Rb3Sn2Br4Cl3 (Imm2) by r2SCAN+rVV10 shifted to the HSE06 gap → long-wavelength refractive index 2.00, electronic dielectric constant 4.00, index of refraction at 589 nm 2.28, optical birefringence (λ → ∞) 0.077, refractive-index anisotropy at 589 nm 0.320, optical absorption edge at 1 μm⁻¹ (direct transitions only) 2.20 eV
Rb2CuScCl6 (Fm-3m) by r2SCAN+rVV10 shifted to the HSE06 gap → long-wavelength refractive index 1.83, electronic dielectric constant 3.36, index of refraction at 589 nm 1.88, Abbe no. 23, optical absorption edge at 1 μm⁻¹ (direct transitions only) 3.76 eV, calculated blueshift of the absorption onset from the bandgap 0.05 eV
Ba2CaIn2P4 (C2/m) by r2SCAN+rVV10 shifted to the HSE06 gap → long-wavelength refractive index 3.04, electronic dielectric constant 9.23, index of refraction at 589 nm 3.63, optical birefringence (λ → ∞) 0.116, refractive-index anisotropy at 589 nm 0.254, optical absorption edge at 1 μm⁻¹ (direct transitions only) 1.43 eV
C18H18N4NiO6 (P-1) by r2SCAN+rVV10 shifted to the HSE06 gap → long-wavelength refractive index 1.77, electronic dielectric constant 3.12, index of refraction at 589 nm 1.81, optical birefringence (λ → ∞) 0.314, refractive-index anisotropy at 589 nm 0.347, Abbe no. 23
Sr2ScTaO6 (Fm-3m) by r2SCAN shifted to the HSE06 gap → long-wavelength refractive index 2.00, electronic dielectric constant 3.99, index of refraction at 589 nm 2.04, Abbe no. 35, optical absorption edge at 1 μm⁻¹ (direct transitions only) 5.16 eV, calculated blueshift of the absorption onset from the bandgap 0.38 eV
calcite calcium carbonate by r2SCAN shifted to the HSE06 gap → long-wavelength refractive index 1.61, electronic dielectric constant 2.60, index of refraction at 589 nm 1.63, optical birefringence (λ → ∞) 0.158, refractive-index anisotropy at 589 nm 0.165, Abbe no. 67; vs observed: refractive index 1.59 (293 K), electronic permittivity 2.63 (in the basal plane, infrared reflectance), size of the birefringence 0.172 (chalk pigment)
RbIn(SeO4)2 (R-3) by r2SCAN shifted to the HSE06 gap → long-wavelength refractive index 1.68, electronic dielectric constant 2.83, index of refraction at 589 nm 1.70, optical birefringence (λ → ∞) 0.006, refractive-index anisotropy at 589 nm 0.007, Abbe no. 48
SrZnAsF (P4/nmm) by r2SCAN shifted to the HSE06 gap → long-wavelength refractive index 2.66, electronic dielectric constant 7.09, index of refraction at 589 nm 2.93, optical birefringence (λ → ∞) 0.248, refractive-index anisotropy at 589 nm 0.386, optical absorption edge at 1 μm⁻¹ (direct transitions only) 2.74 eV
Pb3Mg3(TeO6)(PO4)2 (P321) by r2SCAN shifted to the HSE06 gap → long-wavelength refractive index 1.85, electronic dielectric constant 3.41, index of refraction at 589 nm 1.88, optical birefringence (λ → ∞) 0.014, refractive-index anisotropy at 589 nm 0.015, Abbe no. 36
alpha-LAH by r2SCAN shifted to the HSE06 gap → long-wavelength refractive index 1.67, electronic dielectric constant 2.79, index of refraction at 589 nm 1.71, optical birefringence (λ → ∞) 0.026, refractive-index anisotropy at 589 nm 0.029, Abbe no. 29
Cs2NaAs (P6_3/mmc) by r2SCAN+rVV10 shifted to the HSE06 gap → long-wavelength refractive index 2.64, electronic dielectric constant 6.99, index of refraction at 589 nm 3.39, optical birefringence (λ → ∞) 0.078, refractive-index anisotropy at 589 nm 0.028, optical absorption edge at 1 μm⁻¹ (direct transitions only) 1.28 eV
Ca2TmPaO6 (R3) by r2SCAN shifted to the HSE06 gap → long-wavelength refractive index 1.88, electronic dielectric constant 3.55, index of refraction at 589 nm 1.91, optical birefringence (λ → ∞) 0.016, refractive-index anisotropy at 589 nm 0.016, Abbe no. 45
FePtCl6 (C2/c) by r2SCAN+U+rVV10 shifted to the HSE06 gap → long-wavelength refractive index 2.17, electronic dielectric constant 4.71, index of refraction at 589 nm 2.40, optical birefringence (λ → ∞) 0.072, refractive-index anisotropy at 589 nm 0.161, optical absorption edge at 1 μm⁻¹ (direct transitions only) 2.16 eV
CsGdBeS3 (Cmcm) by r2SCAN+rVV10 shifted to the HSE06 gap → long-wavelength refractive index 2.14, electronic dielectric constant 4.57, index of refraction at 589 nm 2.22, optical birefringence (λ → ∞) 0.098, refractive-index anisotropy at 589 nm 0.120, Abbe no. 18
CaNiP4O12 (C2/c) by r2SCAN+U shifted to the HSE06 gap → long-wavelength refractive index 1.60, electronic dielectric constant 2.56, index of refraction at 589 nm 1.61, optical birefringence (λ → ∞) 0.019, refractive-index anisotropy at 589 nm 0.020, Abbe no. 76
CaZnP (C2/m) by r2SCAN shifted to the HSE06 gap → long-wavelength refractive index 3.19, electronic dielectric constant 10.2, index of refraction at 589 nm 4.03, optical birefringence (λ → ∞) 0.182, refractive-index anisotropy at 589 nm 0.306, optical absorption edge at 1 μm⁻¹ (direct transitions only) 1.53 eV
FeBrO2 (P2/c) by r2SCAN+U shifted to the HSE06 gap → long-wavelength refractive index 2.80, electronic dielectric constant 7.87, index of refraction at 589 nm 3.18, optical birefringence (λ → ∞) 0.983, refractive-index anisotropy at 589 nm 1.190, optical absorption edge at 1 μm⁻¹ (direct transitions only) 1.29 eV
Na4PbSi2Se6 (C2) by r2SCAN+rVV10 shifted to the HSE06 gap → long-wavelength refractive index 2.44, electronic dielectric constant 5.93, index of refraction at 589 nm 2.62, optical birefringence (λ → ∞) 0.140, refractive-index anisotropy at 589 nm 0.165, Abbe no. 9.5
Ba3Bi2S7 (C2/m) by r2SCAN+rVV10 shifted to the HSE06 gap → long-wavelength refractive index 2.48, electronic dielectric constant 6.13, index of refraction at 589 nm 2.68, optical birefringence (λ → ∞) 0.038, refractive-index anisotropy at 589 nm 0.034, optical absorption edge at 1 μm⁻¹ (direct transitions only) 2.56 eV
Ca2ZnN2 (C2/m) by r2SCAN shifted to the HSE06 gap → long-wavelength refractive index 2.46, electronic dielectric constant 6.04, index of refraction at 589 nm 2.69, optical birefringence (λ → ∞) 0.459, refractive-index anisotropy at 589 nm 0.868, optical absorption edge at 1 μm⁻¹ (direct transitions only) 1.35 eV
Rb3I2Cl (P-3m1) by r2SCAN+rVV10 shifted to the HSE06 gap → long-wavelength refractive index 1.66, electronic dielectric constant 2.77, index of refraction at 589 nm 1.70, optical birefringence (λ → ∞) 0.007, refractive-index anisotropy at 589 nm 0.008, Abbe no. 31
Bi(CO3)F (P-62m) by r2SCAN shifted to the HSE06 gap → long-wavelength refractive index 1.98, electronic dielectric constant 3.93, index of refraction at 589 nm 2.03, optical birefringence (λ → ∞) 0.178, refractive-index anisotropy at 589 nm 0.201, Abbe no. 32
NdSeCl (Pnma) by r2SCAN+rVV10 shifted to the HSE06 gap → long-wavelength refractive index 2.27, electronic dielectric constant 5.17, index of refraction at 589 nm 2.40, optical birefringence (λ → ∞) 0.187, refractive-index anisotropy at 589 nm 0.259, Abbe no. 13
Na2Fe(AsO4)(CO3) (P2_1/m) by r2SCAN+U shifted to the HSE06 gap → long-wavelength refractive index 1.68, electronic dielectric constant 2.82, index of refraction at 589 nm 1.72, optical birefringence (λ → ∞) 0.104, refractive-index anisotropy at 589 nm 0.117, Abbe no. 25